Simulation summary

Cu-substituted NiIn (4 of 12 Ni sites) by r²SCAN => relative formation volume -6.26 %, energy of formation ΔE_f -0.183 eV/atom, decomposition energy (compound minus competing phases) 0.0020 eV/atom
LaBa4O5 (#79) by r²SCAN => hull distance 28 meV/atom, cohesive energy (E_coh) 5.46 eV per atom, Fermi-level density of states 0.21 per eV per atom, bare Sommerfeld coefficient 5.0 mJ/(mol K²), density 6.29 g cm⁻³
Ga4Mn (#229), +3% shear, axes [110] and [001] by PBEsol+DMFT (remark: not the ground state) => Sommerfeld constant 18.855 mJ/(mol K²); vs measured: Ga4Mn (Im-3m): Sommerfeld coefficient 9.15 mJ/(mol K²) (at low temperatures, by relaxation calorimetry, on several crystals glued together)
Ta2AuAgS4 (#164) by r²SCAN => hull distance 27 meV/atom, cohesive energy (E_coh) 5.15 eV per atom, Fermi-level density of states 0.12 per eV per atom, bare Sommerfeld coefficient 2.16 mJ/(mol K²), density 8.81 g cm⁻³, SOC-corrected formation energy -0.889 eV per atom
Fe3Co (P4/mmm) by r²SCAN => vibrational entropy S_vib at T = 50 K 2.8 J/(mol K), vibrational entropy S_vib at T = 100 K 19.6 J/(mol K), vibrational entropy S_vib at T = 200 K 63.2 J/(mol K), vibrational entropy S_vib at T = 298 K 96.8 J/(mol K), vibrational entropy S_vib at T = 600 K 162.8 J/(mol K), vibrational entropy S_vib at T = 1000 K 212.8 J/(mol K)
Ti3NiS6 (#163) by r²SCAN => hull distance 0.0 meV/atom, cohesive energy (E_coh) 5.04 eV per atom, Fermi-level density of states 0.42 per eV per atom, bare Sommerfeld coefficient 9.9 mJ/(mol K²), density 3.82 g cm⁻³; vs measured: Ni0.3333TiS2 (alloy): Sommerfeld coefficient 10 mJ/(mol K²)
SnPtSrGe2 (#107) by r²SCAN => hull distance 32 meV/atom, cohesive energy (E_coh) 4.32 eV per atom, Fermi-level density of states 0.34 per eV per atom, bare Sommerfeld coefficient 4.00 mJ/(mol K²), density 8.05 g cm⁻³, SOC-corrected formation energy -0.615 eV per atom
NbCoSi (P4/nmm) by r²SCAN => hull distance 45 meV/atom, cohesive energy (E_coh) 5.92 eV per atom, Fermi-level density of states 0.42 per eV per atom, bare Sommerfeld coefficient 2.94 mJ/(mol K²), density 7.46 g cm⁻³